Within r²SCAN, a PtTe(101) slab [P4<sub>2</sub>/mmc] (slab thickness = 13.6 Å) is found to have a surface electron affinity χ of 4.8 eV.
K2LiSbI6 [R3] was studied in r2SCAN+rVV10, where its barycentre of the filled part of the I 5p band referenced to the valence band edge E<sub>v</sub> equals -1.42 eV.
Within r²SCAN, LiAsF6 [R-3] is found to have an electron–LO-phonon coupling constant α<sub>e</sub> of 4.97, a polaronic binding energy of a conduction electron of 332 meV, an effective mass of the electron polaron of 4.6 mₑ and an average ħω_LO of 62 meV.
Within r2SCAN + SOC, C<sub>16</sub>H<sub>8</sub>Ag<sub>2</sub>F<sub>6</sub>N<sub>2</sub>O<sub>4</sub> [C2/c] is found to have a r²SCAN energy gap with spin-orbit interaction of 1.39 eV.
Within LDA, an ordered In<sub>0.6</sub>Ga<sub>0.4</sub>As(100) slab [C2] (slab thickness = 14.0 Å) is found to have a surface electron affinity χ of 3.8 eV.
Within r2SCAN+rVV10, C<sub>12</sub>H<sub>16</sub>N<sub>6</sub>NiO<sub>2</sub>S<sub>2</sub> [P-1] is found to have a valence band effective density of states N<sub>v</sub> at 300 K of 7.1e+20 per cm³, an energy separation to the next valence band of the same spin of 0.03 eV and a separation of the valence-band edges of the two spin channels of 0.00 eV.
SrAl [Pm-3m] was studied in GGA-PBEsol, where its volume equals 29 Å3/atom.
NdRhO<sub>3</sub> (100) with an AlTi<sub>4</sub>N<sub>3</sub> (0001) overlayer was studied in r2SCAN+rVV10, where its shortest interfacial contact distance equals 1.92 Å and its potential step due to the interface dipole equals 0.18 eV.
Ag3Sb [Pmm2] was studied in r²SCAN, where its number of electrons in occupied 4d states per Ag atom equals 9.9, its centroid of the occupied Ag 4d PDOS (E<sub>F</sub> = 0) equals -4.90 eV, its number of electrons in occupied 5s states per Sb atom equals 1.8, its centroid of the occupied Sb 5s PDOS (E<sub>F</sub> = 0) equals -9.42 eV, its number of electrons in occupied 5p states per Sb atom equals 3.7 and its centroid of the occupied Sb 5p PDOS (E<sub>F</sub> = 0) equals -3.69 eV.
TiTa<sub>5</sub>Nb<sub>4</sub> [P4/mmm] was studied in r²SCAN, where its shear modulus μ equals 48.0 GPa, its elastic modulus (E) equals 132 GPa, its Poisson ratio (ν) equals 0.38, its density ρ equals 12.2 g/cm^3, its B equals 177 GPa and its elastic anisotropy index Aᵁ equals 0.06.
Within HSE, ScZrRuCo [F-43m] (same cell size and shape as ScZrRuIr) is found to have a spin polarization near the Fermi level of -0.21 % and a largest local magnetic moment (spin contribution) of 1.631 μB.
Ti2CrAg [P4/mmm] was studied in PET-OMat-S (machine-learned potential), where its E<sub>f</sub> equals 0.0 eV per atom.
NaLi<sub>2</sub>Ba<sub>3</sub>H<sub>9</sub> [P-3m1] was studied in r²SCAN, where its mean vibrational wavenumber of the Na sublattice equals 217 1/cm, its mean vibrational wavenumber of the Li sublattice equals 345 1/cm, its mean vibrational wavenumber of the Ba sublattice equals 85 1/cm and its mean vibrational wavenumber of the H sublattice equals 759 1/cm.
Within r²SCAN, Hf2ZrNbO [P4/mmm] is found to have a bare plasma frequency ω<sub>pl</sub> of 4.63 eV, a root mean square (RMS) electron velocity on the Fermi surface of 5.32 ×10⁵ m/s, a resistivity–mean free path product (ρλ) of 12.7 ×10⁻¹⁶ Ω m², a minimum plasma frequency of 4.55 eV, a plasma frequency along the direction where it is highest of 4.67 eV and a product of resistivity and electron mean free path along the most favourable axis of 12.6 ×10⁻¹⁶ Ω m².
pyrite-type manganese diselenide was studied in r²SCAN, where its shear modulus μ equals 32.4 GPa, its elastic modulus (E) equals 81.6 GPa, its Poisson ratio (ν) equals 0.26, its density ρ equals 5.38 g/cm^3, its B equals 56.3 GPa and its elastic anisotropy index Aᵁ equals 0.00. In the lab, it shows a bulk modulus of 56.1 GPa (powder, synchrotron X-ray diffraction in a diamond-anvil cell).
Within r2SCAN+rVV10, La<sub>2</sub>IrBr [R-3m] is found to have a position of the reflectivity dip of 560 nm and a reflectivity at the dip wavelength of 21 %.